Calculated properties

VASP (PBE, rigid bands) predicts that H|Si2|Br at +0.18% strain with 21×10¹² electrons per cm² has a Stark shift of the gap of -42 meV, a gate voltage of 2.69 V and a capacitance-equivalent thickness of 1.66 nm.
DFT (r2SCAN) gives Rb4Bi5Te10 (R-3m) a volume of 38.5 Å³/atom.
r2SCAN+rVV10 predicts that Cs3Co2Al4F21 (Cmcm) has a density of 4.06 g/cm³, an energy above competing phases of 33 meV/atom and a cohesive energy of 4.83 eV/atom.
DFT (r2SCAN) predicts that ZrAuIn (F-43m) has a magnetic moment of 0.00 μB/atom.
DFT (r2SCAN) gives Li2Pd (P63/mmc) a magnetic moment of 0.00 μB/atom.
r2SCAN+rVV10 predicts that TaVI6 (P-31m) has a calculated band gap of 0.15 eV.
r2SCAN+U+rVV10 gives Hg3CrSe2F6 (P-3m1) (remark: the magnetic order is undecided) a largest atomic moment of 1.63 μB, a magnetisation of 0.11 T and a lead of parallel spins over the best other order of 0.0 meV per magnetic atom.
rev-vdW-DF2 gives Bi substituting for Mo (next to 6 Te) in WMo3Se2Te6 (Pmm2) (1 in 6) a lattice constant a of 3.515 Å, a lattice constant b of 14.51 Å, a lattice constant c of 6.003 Å, a mean distance from the doped site to its 6 nearest neighbours of 3.079 Å and a change in volume per atom of 5.468 %.
r2SCAN+rVV10 gives V5BeB3P3 (P3m1) a magnetic moment of 0.00 μB/atom.
DFT (r2SCAN) gives Pb4B5P5O24 (R3) an electronic permittivity of 3.10, a lowest optical vibration at Γ of 29 cm⁻¹ and a highest vibration at Γ, with the longitudinal shift of 1309 cm⁻¹.
DFT-PBEsol predicts that CuGaS2 (P3m1) (-1% biaxial strain in the (0001) plane) has a calculated band gap of 0.00 eV. When unstrained CuGaS2 (chalcopyrite, I-42d) is measured, the band gap is 2.49 eV (direct).
DFT-PBEsol gives Sc2GaC2 (I4/mmm) a lowest optical phonon at the zone centre (negative if imaginary) of 132.9 cm⁻¹.
DFT-PBE predicts that LaPt2Al (R-3m) has a calculated band gap of 0.00 eV.
DFT (r2SCAN) gives AcNiGe3 (I4mm) a formation energy of -0.59 eV/atom.
r2SCAN+rVV10 predicts that TlReO4 (C2/m) has a density of 7.36 g/cm³ and a cohesive energy of 5.27 eV/atom. As measured, TlReO4 (phase not stated) has a density of 6.89 g/cm³.
DFT-PBEsol predicts that CaLi (Pm-3m) has an electron-phonon coupling constant λ of 0.179 and an electrons' mean free path at 300 K of 17.84 nm.
r2SCAN with spin-orbit coupling gives PbInSeBr (R3m) a Rashba coefficient of the valence edge in r2SCAN of 0.92 eV Å and a valley splitting of the valence edge in r2SCAN of 0.000 meV.
DFT (r2SCAN) predicts that LaFe2P2 (I4/mmm) has a root-mean-square Fermi velocity of 2.46 10⁵ m/s and an excess of the majority spin's squared plasma frequency over the minority's of 0.0 eV².
r2SCAN+rVV10 gives trigonal Ge2Sb2Te5 a density of 6.34 g/cm³ and a cohesive energy of 3.00 eV/atom. Measurements on Ge2Sb2Te5 (P-3m1) find a density of 6.441 g/cm³ (trigonal, X-ray density).
DFT-PBEsol predicts that HfTi3O8 (Immm) (remark: doubtful) has an electron effective mass of 0.99 m_e.
DFT (r2SCAN) predicts that Hf3Pd4Sn4 (P-43m) has a magnetic moment of 0.00 μB/atom.
DFT (r2SCAN) predicts that Li7Pd (P-6m2) has a volume of 16.9 Å³/atom.
HSE06@PBE gives fluorite-type SiO2 (Fm-3m) a calculated band gap of 3.65 eV. In experiments on SiO2 (amorphous, fused silica), the band gap is 9.0 eV (298 K).
DFT (r2SCAN) predicts that TiMnBN (Cmcm) has a formation energy of -1.17 eV/atom.
BLYP predicts that CaZn2P2 (P-3m1) has a hole mass (harmonic mean over directions) of 0.221 m_e.
DFT (r2SCAN) gives La2O(CN2)2 (C2/c) (temperature: 300) a lattice thermal conductivity in its best direction at 300 K by the Boltzmann equation in r2SCAN of 3.62 W/(m K), a mean lattice thermal conductivity with one isotope of each element at 300 K by the Boltzmann equation in r2SCAN of 3.33 W/(m K), a share of the heat-carrying phonons' scattering that is by four-phonon collisions at 300 K by the Boltzmann equation in r2SCAN of 9 % and a free path beyond which half of the heat is carried at 300 K by the Boltzmann equation in r2SCAN of 29.8 nm.
DFT-PBEsol predicts that CoPtNiAl3 (P4mm) has a volume of 12.4 Å³/atom.
DFT (r2SCAN) gives Ga2(CN2)3 (R-3c) a volume of 11.4 Å³/atom.
r2SCAN+rVV10 predicts that Rb2Sn2Po7 (P4/mbm) has a formation energy of -0.36 eV/atom.
hybrid DFT (HSE06) predicts that BeGeN2 (Cmmm) has a calculated band gap of 4.24 eV. When BeGeN2 (Pmc21) is measured, the band gap is 4.9 eV (powder, diffuse reflectance).
DFT (r2SCAN) gives PON (P1) a calculated band gap of 5.99 eV.
PBE+D3(BJ) predicts that β-Sn (+2% biaxial strain in the (001) plane, other dimensions held) has a density of states within about 0.2 eV of the Fermi level of 0.501 states/eV per atom, a mean Fermi velocity of 12.44 10⁵ m/s and a mean in-plane stress, positive in tension of 2.519 GPa.